{"compound": "Li₂NpSn₃Se₆", "space_group": "C2/m, no. 12", "method": "r2SCAN+rVV10", "average volume per atom [A^3/atom]": 25.1}
{"compound": "Cd₂MnSbO₆", "space_group": "C2/m, no. 12", "method": "r2SCAN+U", "average volume per atom [A^3/atom]": 11.7}
{"compound": "Ca₃O₂(AsO₄)", "space_group": "Cmc2₁, no. 36", "method": "r²SCAN", "average volume per atom [A^3/atom]": 14.1}
{"compound": "Ba₃CrHf₂O₉", "space_group": "C2/m, no. 12", "method": "r2SCAN+U", "average volume per atom [A^3/atom]": 13.7}
{"compound": "ordered Ti₅Ta₀.₅Nb₀.₅", "space_group": "C2/m, no. 12", "system": "+1.2% equibiaxial strain in (001)", "method": "GGA-PBEsol", "average volume per atom [A^3/atom]": 16.9}
{"compound": "Zr₆C₄P", "space_group": "Cmcm, no. 63", "method": "r²SCAN", "average volume per atom [A^3/atom]": 14.9}
{"compound": "Ba3FeTiN4", "space_group": "Cmce", "method": "r²SCAN", "average volume per atom [A^3/atom]": 19.8}
{"compound": "Fr₂LiYbI₆", "space_group": "Fm3̄m, no. 225", "method": "r2SCAN+rVV10", "average volume per atom [A^3/atom]": 41.6}
{"compound": "ordered In₀.₅Ga₀.₅Se₀.₅S₀.₅", "space_group": "P3m1, no. 156", "method": "r2SCAN+rVV10", "average volume per atom [A^3/atom]": 25.3}
{"compound": "Ho₄GaSe₃", "space_group": "Pm3̄m, no. 221", "method": "r2SCAN+rVV10", "average volume per atom [A^3/atom]": 23.3}
{"compound": "BaCaAu₅Si₂", "space_group": "P4/mmm, no. 123", "method": "r²SCAN", "average volume per atom [A^3/atom]": 24.2}
{"compound": "MgNb₄FeGa₁₈", "space_group": "Cmmm, no. 65", "method": "r²SCAN", "average volume per atom [A^3/atom]": 15.8}
{"compound": "Ta₃Al₅", "space_group": "Cmmm, no. 65", "method": "r²SCAN", "average volume per atom [A^3/atom]": 16.2}
{"compound": "MoTe₂", "space_group": "P6̄m2, no. 187", "method": "r2SCAN+rVV10", "average volume per atom [A^3/atom]": 28.3, "experiment": "MoTe2 (P63/mmc): volume 24.96 Å³/atom (diffraction)"}
{"compound": "PbSiO3", "space_group": "P2/c", "method": "rev-vdW-DF2", "average volume per atom [A^3/atom]": 15.0, "experiment": "volume 14.93 Å³/atom (diffraction)"}
{"compound": "WTi₂S₂Se₄", "space_group": "P3m1, no. 156", "system": "-3% equibiaxial strain in (0001)", "method": "rev-vdW-DF2", "average volume per atom [A^3/atom]": 20.1}
{"compound": "K2PaV2O7", "space_group": "C2/m", "method": "r2SCAN+U", "average volume per atom [A^3/atom]": 17.1}
{"compound": "MgPd₁₂Al₃", "space_group": "P4/mmm, no. 123", "method": "r²SCAN", "average volume per atom [A^3/atom]": 14.7}
{"compound": "ordered Ba₀.₅Sr₁.₅MgAs₂", "space_group": "Cm, no. 8", "method": "PET-OMAD-S (machine-learned potential)", "average volume per atom [A^3/atom]": 29.1}
{"compound": "ordered Mg₀.₂₅Zn₀.₇₅O", "space_group": "I4̄2m, no. 121", "method": "r²SCAN", "average volume per atom [A^3/atom]": 11.8}
{"compound": "Zr4CO3", "space_group": "Pm-3m", "method": "MACE-MPA-0 (machine-learned potential)", "average volume per atom [A^3/atom]": 12.5}
{"compound": "Mn₂Te₃O₈", "space_group": "C2/c, no. 15", "method": "r2SCAN+U", "average volume per atom [A^3/atom]": 15.9, "experiment": "volume 15.67 Å³/atom (diffraction)"}
{"compound": "TbTi₂Ga₄", "space_group": "I4/mmm, no. 139", "method": "r²SCAN", "average volume per atom [A^3/atom]": 17.7}
{"compound": "TaHfW₄Mo₂", "space_group": "P4̄m2, no. 115", "method": "r2SCAN+D3(BJ)", "average volume per atom [A^3/atom]": 16.3}
{"compound": "ordered Sn₀.₅Ge₀.₅", "space_group": "P3m1, no. 156", "system": "-0.75% equibiaxial strain in (112̄0)", "method": "HISS", "average volume per atom [A^3/atom]": 27.5}
{"compound": "LaHf2Co2", "space_group": "I4/mmm", "method": "r²SCAN", "average volume per atom [A^3/atom]": 19.8}
{"compound": "Pd₄H₃", "space_group": "R3̄m, no. 166", "method": "rev-vdW-DF2", "average volume per atom [A^3/atom]": 9.7}
{"compound": "Na3Mn2USe6", "space_group": "C2/m", "method": "r²SCAN", "average volume per atom [A^3/atom]": 23.4}
{"compound": "Pt₂GeO₆", "space_group": "Pnnm, no. 58", "method": "r²SCAN", "average volume per atom [A^3/atom]": 10.3}
{"compound": "ScNiGa₂", "space_group": "Cmcm, no. 63", "method": "r²SCAN", "average volume per atom [A^3/atom]": 15.3, "experiment": "volume 15.59 Å³/atom (diffraction)"}
{"compound": "Pb2AlNbO6", "space_group": "Fm-3m", "system": "+2.4% uniaxial strain along [110]", "method": "HSE", "average volume per atom [A^3/atom]": 12.1}
{"compound": "FeRhPd", "space_group": "P4/nmm, no. 129", "method": "GGA-PBEsol", "average volume per atom [A^3/atom]": 13.2}